| Crystal | Symmetry | Case | Theory | Result | experiment |
|---|---|---|---|---|---|
| TiRu5Al4 | #123 | - | r2SCAN | lattice constant a 3.006 Å; lattice constant c 14.95 Å | - |
| C7H4BrNO | #4 | - | HSE06+D3 | lattice constant a 3.904 Å; lattice constant b 9.560 Å; lattice constant c 9.107 Å; density 1.959 g/cm³; mean distance to the nearest neighbour 1.231 Å; β of the conventional cell 98.98 ° | a = 3.826, b = 9.615, c = 8.996 Å (single crystal, 100 K, single-crystal diffraction, on the paper's own axes) |
| C15 LaRh2 | - | - | PBE+D3 | lattice constant a 7.605 Å | a = 7.64 Å (C15 Cu2Mg type) |
| Hf3S2Se3Te | #156 | -0.8% biaxial strain in the (0001) plane | r²SCAN+D3(BJ) | lattice constant a 3.710 Å; lattice constant c 18.71 Å; density 7.178 g/cm³; mean distance to the nearest neighbour 2.628 Å; shortest distance from S to its first shell of neighbours 2.545 Å; longest distance from S to its first shell of neighbours 2.549 Å | - |